With vdW-DF3-opt2, we obtain for cubic Cu1 S4 V2 (No. 227) (remark: in its own antiferromagnetic order) a magnetization M of 0.00 μ_B/atom.
Calculations on Ti3C2 MXene (P63/mmc) with r2SCAN meta-GGA yield a magnetization M of 0.00 μ_B/atom.
Calculations on triclinic Tl2Co(H2P2O7)2·2H2O (No. 2) with r²SCAN+U yield a magnetization M of 0.10 μ_B/atom.
With MS-B86bl, we obtain for tetragonal Ag1 Al2 Mn1 (No. 123) a magnetization M of 0.63 μ_B/atom.
Calculations on La12YCo7 (R-3) with r2SCAN meta-GGA yield a magnetization M of 0.00 μ_B/atom.
Calculations on Co3Ni12Al (P4/mmm) with r2SCAN meta-GGA yield a magnetization M of 0.85 μ_B/atom.
Measurements on Fe3Sn (P63/mmc) find a net moment of 1.7 μB/atom (at 2 K, by SQUID magnetometry, on a single crystal). Calculations on D019 Fe3Sn (P63/mmc) with r²SCAN+SOC yield a magnetization M of 1.99 μ_B/atom.
With r²SCAN+U+rVV10, we obtain for triclinic Br6 Fe1 Po1 (No. 2) a magnetization M of 0.00 μ_B/atom.